Simulation summary

With r2SCAN+U, we obtain for NdCoB5O10 (P21/c) (remark: 4f levels left out) an energy above the convex hull of 0.0 meV per atom, a density ρ of 4.43 g cm⁻³ and a non-4f contribution to the total magnetic moment of 3 μB per formula unit.
Calculations on C8H7I2NS2 (Pna21) with r2SCAN+rVV10 yield an energy above the convex hull of 183 meV per atom, a cohesive energy per atom of 4.61 eV per atom, a density ρ of 2.49 g cm⁻³ and a ΔEf with SOC of -0.017 eV per atom.
With r2SCAN, we obtain for CdGa4P4S (R3m) an energy above the convex hull of 21 meV per atom, a cohesive energy per atom of 3.45 eV per atom and a density ρ of 4.30 g cm⁻³.
Calculations on diammonium squarate (P21/c) with r2SCAN+rVV10 yield an energy above the convex hull of 160 meV per atom, a cohesive energy per atom of 4.52 eV per atom and a density ρ of 1.63 g cm⁻³.
With r2SCAN, we obtain for LiLu2IrO6 (lithium lutetium iridium oxide) (P21/c) an energy above the convex hull of 24 meV per atom, a cohesive energy per atom of 6.00 eV per atom, a density ρ of 9.80 g cm⁻³, a ΔEf with SOC of -2.570 eV per atom and an atomisation energy per atom including spin-orbit effects of 5.91 eV per atom.
With r2SCAN, we obtain for Na2CaHfH8 (sodium calcium hafnium hydride) (I-4) an energy above the convex hull of 69 meV per atom, a cohesive energy per atom of 2.87 eV per atom, a density ρ of 3.20 g cm⁻³ and a ΔEf with SOC of -0.426 eV per atom.
Calculations on Na2HgPdCl6 (sodium mercury palladium chloride) (P1) with r2SCAN+rVV10 yield an energy above the convex hull of 37 meV per atom, a cohesive energy per atom of 2.82 eV per atom, a density ρ of 3.80 g cm⁻³ and a ΔEf with SOC of -1.287 eV per atom.
Calculations on HI2Pr (R3m) with r2SCAN+rVV10 (remark: 4f levels left out) yield an energy above the convex hull of 0.0 meV per atom, a density ρ of 5.66 g cm⁻³ and a ΔEf with SOC of -1.427 eV per atom.
With r2SCAN, we obtain for K2CN2 (C2/m) an energy above the convex hull of 0.0 meV per atom, a cohesive energy per atom of 4.38 eV per atom and a density ρ of 2.19 g cm⁻³.
Calculations on Cs3K2AuSb2 (cesium potassium gold antimonide) (R-3m) with r2SCAN+rVV10 yield an energy above the convex hull of 0.0 meV per atom, a cohesive energy per atom of 2.33 eV per atom, a density ρ of 4.76 g cm⁻³ and a ΔEf with SOC of -0.632 eV per atom.
Calculations on Cs4Zr3Se14 (cesium zirconium selenide) (C2/c) with r2SCAN+rVV10 yield an energy above the convex hull of 0.0 meV per atom, a cohesive energy per atom of 4.04 eV per atom and a density ρ of 4.73 g cm⁻³.
With r2SCAN, we obtain for trimagnesium diphosphide (R-3c) an energy above the convex hull of 73 meV per atom, a cohesive energy per atom of 3.13 eV per atom and a density ρ of 2.16 g cm⁻³. In experiments on Mg3P2 (Ia-3), the density is 2.055 g/cm³.
Calculations on CuGe2O6Zn (C2/c) with r2SCAN yield an energy above the convex hull of 54 meV per atom, a cohesive energy per atom of 4.55 eV per atom and a density ρ of 5.52 g cm⁻³.
With r2SCAN+rVV10, we obtain for TlHgInCl2 (P21/m) an energy above the convex hull of 98 meV per atom, a cohesive energy per atom of 2.49 eV per atom, a density ρ of 6.62 g cm⁻³ and a ΔEf with SOC of -0.769 eV per atom.
Calculations on Pr2NdPmN4 (P2/m) with r2SCAN (remark: 4f levels left out) yield an energy above the convex hull of 3 meV per atom and a density ρ of 7.52 g cm⁻³.
Calculations on Ni3TeO6 (R3) with r2SCAN+U yield an energy above the convex hull of 0.0 meV per atom, a density ρ of 6.36 g cm⁻³ and a ΔEf with SOC of -1.256 eV per atom. Experimentally, Ni3TeO6 (R3) has a formation enthalpy of -1265 kJ/mol (powder, 298 K, transpiration vapour pressure).
With r2SCAN+U, we obtain for FeV(PO4)2(OH)2 (P-1) an energy above the convex hull of 33 meV per atom and a density ρ of 3.37 g cm⁻³.
With r2SCAN+U, we obtain for Cu3ZnW4O16 (copper zinc tungsten oxide) (P1) an energy above the convex hull of 3 meV per atom and a density ρ of 7.79 g cm⁻³.
Calculations on H3ISr2 (P-3m1) with r2SCAN yield an energy above the convex hull of 2 meV per atom, a cohesive energy per atom of 2.99 eV per atom, a density ρ of 4.25 g cm⁻³ and a ΔEf with SOC of -1.009 eV per atom.
Calculations on La2N2Te (C2/c) with r2SCAN yield an energy above the convex hull of 32 meV per atom, a cohesive energy per atom of 5.48 eV per atom, a density ρ of 6.53 g cm⁻³ and a ΔEf with SOC of -1.532 eV per atom.
Calculations on Ba6Rh2PBr3 (C2/m) with r2SCAN+rVV10 yield an energy above the convex hull of 0.0 meV per atom, a cohesive energy per atom of 4.10 eV per atom and a density ρ of 5.13 g cm⁻³.
Calculations on CsAcMo2O7 (P4/mmm) with r2SCAN+U yield an energy above the convex hull of 0.0 meV per atom, a density ρ of 6.46 g cm⁻³ and a ΔEf with SOC of -2.554 eV per atom.
With r2SCAN, we obtain for Cu2SSe2Si (Cmc21) an energy above the convex hull of 32 meV per atom, a cohesive energy per atom of 3.81 eV per atom and a density ρ of 4.90 g cm⁻³.
With r2SCAN+rVV10, we obtain for K2Sb2Se5 (P-1) an energy above the convex hull of 82 meV per atom, a cohesive energy per atom of 2.97 eV per atom, a density ρ of 4.16 g cm⁻³ and a ΔEf with SOC of -0.638 eV per atom.